Within HSE12s, MnCo2Al (Fm-3m) (+0.8% biaxial strain in the (001) plane) (remark: doubtful) is found to have a mean atomic volume of 14 Å³/atom. Ca2La7 (P-31m) was studied in DFT-r2SCAN, where its shear modulus of elasticity equals 13.6 GPa, its elastic modulus equals 33.8 GPa, its transverse contraction ratio equals 0.24, its density ρ equals 4.86 g/cm³, its bulk modulus under hydrostatic loading equals 21.7 GPa and its universal anisotropic index equals 1.7. When CdZn(SeCN)4 (I-4) is measured, the volume is 21.24 Å³/atom (291 K, diffraction). zinc cadmium selenocyanate (I-4, no. 82) was studied in DFT-r2SCAN, where its mean atomic volume equals 22 Å³/atom. Lu6Zn4CdSi (Cmmm, no. 65) was studied in DFT-PBEsol, where its DOS within ~0.4 eV of EF equals 0.641 states/eV per atom, its Hill-averaged shear modulus GH equals 40.50 GPa, its VRH Young's modulus equals 103.2 GPa, its ν_VRH equals 0.275, its vL (polycrystal) equals 3.644 km s⁻¹ and its shear sound speed (polycrystalline) equals 2.032 km s⁻¹. Ba2Cu2In (C2/c) was studied in DFT-r2SCAN, where its resistivity × MFP, worst axis equals 31.5 ×10⁻¹⁶ Ω m². Within r2SCAN + spin-orbit coupling, holes in Ba2YInS5 (Cmc2_1, no. 36) is found to have a (PF/τ)_max (300 K, abs(S) ≥ 100 μV/K) of 5.4 ×10¹⁰ W/(m K² s). Within r2SCAN shifted to the HSE06 gap, zinc selenide (R3m, no. 160) is found to have a computed offset of the absorption onset above the band gap of 0.04 eV, a direct absorption onset at α = 10 μm⁻¹ of 3.79 eV, a direct absorption coefficient at 589 nm of 0.00 per μm and an ideal solar conversion efficiency of a 0.5 micron thick PV cell without phonon-assisted absorption of 12.8 %. AlGa3Sb2As2 (R3m) was studied in DFT-PBEsol (remark: without LO-TO splitting), where its top zone-centre optical mode equals 324 1/cm. Sr2ZrSnO6 (C2/m) was studied in DFT-r2SCAN, where its Hill-averaged shear modulus GH equals 81.50 GPa, its VRH Young's modulus equals 209.6 GPa, its ν_VRH equals 0.286, its vL (polycrystal) equals 6.803 km s⁻¹ and its shear sound speed (polycrystalline) equals 3.724 km s⁻¹. Within DFT-PBEsol, Ca2Zn2GeSn (P-6m2, no. 187) is found to have a lowest optical-branch frequency at the BZ center (negative for an imaginary mode) of -66.13 1/cm. Within DFT-r2SCAN, the (10-11) surface of Co2Ta9S6 (P-62m, no. 189) (outermost layer Ta (out of TaS), subsurface S (out of TaS) and Ta) is found to have an electron work function of 3.7 eV. ZnMn3O7 (R-3, no. 148) (T = 600 K) was studied in r2SCAN+U, where its phonon thermal conductivity along the a axis equals 15 W/m-K, its κph ∥ b equals 15 W/m-K and its LTC along the c-axis equals 4.9 W/m-K. Within DFT-r2SCAN, SrNi5Sb3 (Cmcm) is found to have an avg. Bader vol. (Sr) of 19.3 Å^3, an avg. Bader vol. (Ni) of 14.1 Å^3 and an avg. Bader vol. (Sb) of 23.3 Å^3. Within DFT-r2SCAN, SnP2 (Pa-3, no. 205) is found to have an unscreened free-carrier plasma energy ħω_p of 3.05 eV, a lowest volume plasmon energy Ep of 17.08 eV, a solar absorptance at zero transmittance of 55 %, a visible light transmittance of a 10 nm film of 22 % and an average interband contribution to Im(ε) in the 800–2500 nm range of 13. Within GFN1-xTB (tight binding), Ga3AlN4 (R3m, no. 160) (under uniaxial strain of +1.6% in the [11-20] direction, other dimensions fixed) is found to have a lowest optical-branch frequency at the BZ center (negative for an imaginary mode) of 74.13 1/cm. Within DFT-r2SCAN, ZnInGaON2 (Cc, no. 9) is found to have a shear modulus of elasticity of 65 GPa and an elastic modulus of 170 GPa.